First-principles data

## NbCoSn half-Heusler, temperature: 300
hybrid DFT (HSE06) results
phonon thermal conductivity in the direction of highest conductivity at 300 K from HSE06 Boltzmann transport calculations: 23.90 W m⁻¹ K⁻¹
mean phonon thermal conductivity κ_ph at 300 K for isotopically pure material (Boltzmann transport, HSE06): 24.59 W m⁻¹ K⁻¹
Γ_4ph/Γ_total of heat-carrying modes (300 K, BTE, HSE06): 3.2 %
cutoff MFP giving half of the total lattice thermal conductivity at 300 K by the BTE with the HSE06 hybrid functional: 56.6 nm
κ_ph(300 K) along a from HSE06 Boltzmann transport calculations: 23.90 W m⁻¹ K⁻¹
HSE06-BTE κ_l ∥ b at 300 K: 23.90 W m⁻¹ K⁻¹
measured: thermal conductivity = 9.8 W/(m K) (polycrystal, 323 K, less the electrons' part, laser flash)

## tetragonal BeZn₂GeP₂Se₂ (No. 115), temperature: 300
hybrid DFT (HSE06) results
phonon thermal conductivity in the direction of highest conductivity at 300 K from HSE06 Boltzmann transport calculations: 32.10 W m⁻¹ K⁻¹
mean phonon thermal conductivity κ_ph at 300 K for isotopically pure material (Boltzmann transport, HSE06): 30.75 W m⁻¹ K⁻¹
Γ_4ph/Γ_total of heat-carrying modes (300 K, BTE, HSE06): 8.3 %
cutoff MFP giving half of the total lattice thermal conductivity at 300 K by the BTE with the HSE06 hybrid functional: 255.3 nm
κ_ph(300 K) along a from HSE06 Boltzmann transport calculations: 32.10 W m⁻¹ K⁻¹
HSE06-BTE κ_l ∥ b at 300 K: 32.10 W m⁻¹ K⁻¹